{"formula": "SnO2 (101) [P42/mnm] on GeO2 (10-10) [P3121]", "xc": "r²SCAN+rVV10", "shortest distance across [Å]": 1.76}
{"formula": "Ba2Ca4TiO8", "sg": "I4/mmm", "case": "on the lattice of Ba2Sr4TiO8", "xc": "HSE06+BSE", "binding energy of the lowest direct exciton [eV]": 1.108, "reflectance at 589 nm [%]": 11.78, "refractive index at 589 nm": 2.046}
{"formula": "CsMnICl2", "sg": "No. 166", "xc": "r²SCAN+U+rVV10", "mean Bader basin volume (Cs) [Å³]": 41.1, "mean Bader basin volume (Mn) [Å³]": 11.6, "mean Bader basin volume (I) [Å³]": 44.7, "mean Bader basin volume (Cl) [Å³]": 34.4}
{"formula": "K3Ba2US6", "sg": "C2/m", "xc": "r²SCAN+rVV10", "largest spin moment within a sphere [μB]": 1.21}
{"formula": "AgAu5Zn4", "sg": "P4/mmm", "xc": "r²SCAN", "remark": "metallic, and in good metals electrons carry most of the heat", "bulk over shear modulus": 6.39, "longitudinal sound speed [km/s]": 3.38, "transverse sound speed [km/s]": 1.22, "mean sound speed [km/s]": 1.38, "Debye temperature [K]": 163, "minimum lattice thermal conductivity [W/(m K)]": 0.51}
{"formula": "NH4VBP2O8(OH)", "sg": "No. 14", "xc": "r²SCAN+U", "net magnetic moment [μB/atom]": 0.00}
{"formula": "Sr2FePtO6", "sg": "No. 14", "xc": "r²SCAN+U", "field gradient Vzz (Sr) [×10²¹ V/m²]": -3.26, "field gradient's asymmetry (Sr)": 0.67, "quadrupole coupling size (Sr) [MHz]": 24.0, "highest NQR line (Sr) [MHz]": 3.86, "field gradient Vzz (Fe) [×10²¹ V/m²]": 0.20, "field gradient's asymmetry (Fe)": 0.95}
{"formula": "two-layer pseudowollastonite (CaSiO3)", "xc": "r²SCAN", "elastic constant (C44) [GPa]": 68.6, "elastic constant (C55) [GPa]": 71.9, "elastic constant (C66) [GPa]": 47.5, "elastic constant (C15) [GPa]": -3.9, "elastic constant (C25) [GPa]": -3.0, "elastic constant (C35) [GPa]": 5.6}
{"formula": "Zn2Al2N2SO", "sg": "No. 6", "case": "lattice parameters set to Zn2Ga2N2SO values", "xc": "vdW-DF-C09", "mean electron effective mass [m_e]": 0.23}
{"formula": "Hf2PdSb", "sg": "P21/m", "xc": "r²SCAN", "electrons per atom (filled shells, Sb 5p)": 3.7, "band centre from the Fermi level (filled shells, Sb 5p) [eV]": -4.04}
{"formula": "RbNbBr3Cl3", "sg": "No. 160", "xc": "r²SCAN+rVV10", "electrons per atom (filled shells, Rb 4p)": 6.0, "band centre from the valence band top (filled shells, Rb 4p) [eV]": -9.32, "electrons per atom (filled shells, Nb 4d)": 3.5, "electrons per atom (filled shells, Br 4p)": 5.3, "band centre from the valence band top (filled shells, Br 4p) [eV]": -1.49, "electrons per atom (filled shells, Cl 3p)": 5.4}
{"formula": "Mg5ZnSe3Te3", "sg": "No. 156", "case": "biaxially strained by -0.75% in the (11-20) plane", "xc": "HSE06", "strain normal to the (11-20) plane [%]": 0.724}
{"formula": "Ag2RhF6", "sg": "No. 136", "xc": "r²SCAN", "electrons per atom (filled shells, Ag 4d)": 9.8, "band centre from the Fermi level (filled shells, Ag 4d) [eV]": -1.43, "electrons per atom (filled shells, Rh 4d)": 6.8, "band centre from the Fermi level (filled shells, Rh 4d) [eV]": -2.80, "electrons per atom (filled shells, F 2p)": 5.6, "band centre from the Fermi level (filled shells, F 2p) [eV]": -4.52}
{"formula": "β-Ni2P2O7", "experiment": "density 4.1698 g/cm³ (β, single crystal, 853 K, X-ray density, high-temperature Weissenberg X-ray)", "xc": "r²SCAN+U", "density [g/cm³]": 4.18, "energy above competing phases [meV/atom]": 10}
{"formula": "Gd2V2O7", "sg": "No. 2", "xc": "HSE06", "sizes of the largest moments within atomic spheres (Gd) [μB]": 6.86, "sizes of the largest moments within atomic spheres (V) [μB]": 0.73}
{"formula": "Ca6Se3O2", "sg": "C2/m", "xc": "HSE06", "formation energy [eV/atom]": -2.08}
{"formula": "CoPt12Sn3", "sg": "No. 123", "xc": "r²SCAN", "net magnetic moment [μB/atom]": 0.00}
{"formula": "half-Heusler ZrNiBi", "xc": "r²SCAN", "mean phonon frequency (Zr) [cm-1]": 137, "mean phonon frequency (Ni) [cm-1]": 150, "mean phonon frequency (Bi) [cm-1]": 98}
{"formula": "BaAgAuTe2", "sg": "No. 67", "xc": "r²SCAN+rVV10", "field gradient Vzz (Te) [×10²¹ V/m²]": 22.5, "field gradient's asymmetry (Te)": 0.86}
{"formula": "Ca2TeSe", "sg": "R-3m", "case": "at 600 K", "xc": "r²SCAN+rVV10", "median free path (heat carriers) [nm]": 16, "median speed (heat carriers) [km/s]": 2.2, "median lifetime (heat carriers) [ps]": 7.6}
{"formula": "Sc5Ru4Sn", "sg": "No. 123", "xc": "r²SCAN", "interband ε2 (0.5 eV)": 64, "interband ε2 (0.75 eV)": 29, "interband ε2 (1 eV)": 20, "interband ε2 (1.25 eV)": 25, "interband ε2 (1.5 eV)": 20, "interband ε2 (2 eV)": 16}
{"formula": "Ag2SeO3", "sg": "P21/c", "xc": "r²SCAN", "elastic constant (C44) [GPa]": 13.3, "elastic constant (C55) [GPa]": 5.7, "elastic constant (C66) [GPa]": 9.7, "elastic constant (C15) [GPa]": -2.1, "elastic constant (C25) [GPa]": 0.5, "elastic constant (C35) [GPa]": -0.5}
{"formula": "SrTaF7", "sg": "P21/m", "case": "Ta on Sr's site", "xc": "DD-RSH-CAM", "remark": "further charges may be stable", "transition level above valence band (+4/+3) [eV]": 2.45, "transition level below conduction band (+4/+3) [eV]": 9.27, "transition level above valence band (+3/+2) [eV]": 7.42, "transition level below conduction band (+3/+2) [eV]": 4.29, "transition level above valence band (+2/+1) [eV]": 8.63, "transition level below conduction band (+2/+1) [eV]": 3.08}
{"formula": "Y2Ru2Ga2C", "sg": "No. 12", "xc": "r²SCAN", "field gradient Vzz (Ga) [×10²¹ V/m²]": 5.77, "field gradient's asymmetry (Ga)": 0.93, "quadrupole coupling size (Ga) [MHz]": 23.9, "highest NQR line (Ga) [MHz]": 13.5, "field gradient Vzz (C) [×10²¹ V/m²]": -3.24, "field gradient's asymmetry (C)": 0.43}
{"formula": "Ga4Al2Sb3P3", "sg": "P3m1", "xc": "HSE06", "theoretical smallest direct gap [eV]": 0.248}
{"formula": "perovskite SrTaO2N", "sg": "I4/mcm", "xc": "r²SCAN+SOC", "remark": "The undoped crystal's own electrons and holes change the coefficient by 10 μV/K or more up to 10¹⁸ per cm³ at 900 K, and the second set's often at heavier doping and lower temperature too. Those values hang on the gap, and on giving electrons and holes the same relaxation time. r2SCAN usually makes a gap too narrow. HSE06 gives these bands a gap of 1.94 eV", "undoped conductivity over relaxation time (a, 600 K) [×10¹⁸ per Ω m s]": 8e-05, "undoped conductivity over relaxation time (a, 900 K) [×10¹⁸ per Ω m s]": 0.0064, "undoped conductivity over relaxation time (c, 600 K) [×10¹⁸ per Ω m s]": 0.00029, "undoped conductivity over relaxation time (c, 900 K) [×10¹⁸ per Ω m s]": 0.026}
{"formula": "La2RuAgN", "sg": "No. 123", "xc": "r²SCAN", "bulk modulus [GPa]": 102}
{"formula": "AgBiP2Se6", "sg": "No. 148", "experiment": "highest zone-centre phonon 462 cm⁻¹ (single crystal, Raman)", "xc": "r²SCAN+rVV10", "remark": "without LO-TO splitting", "highest zone-center phonon frequency [cm-1]": 454}
{"formula": "In3WO7", "sg": "No. 1", "xc": "HSE06", "theoretical band gap [eV]": 1.07}
{"formula": "Hf2BiSb", "sg": "No. 99", "xc": "r²SCAN", "resistivity times mean free path along worst axis [×10⁻¹⁶ Ω m²]": 18.3}
{"formula": "Y2CN2O2", "sg": "P-3m1", "xc": "r²SCAN", "lattice constant a [Å]": 3.708, "lattice constant c [Å]": 8.180, "density [g/cm³]": 4.260, "mean distance to the nearest neighbour [Å]": 1.797}
{"formula": "Ta3NbC4", "sg": "No. 221", "xc": "r²SCAN, from the Fermi surface", "mean plasma frequency [eV]": 7.94}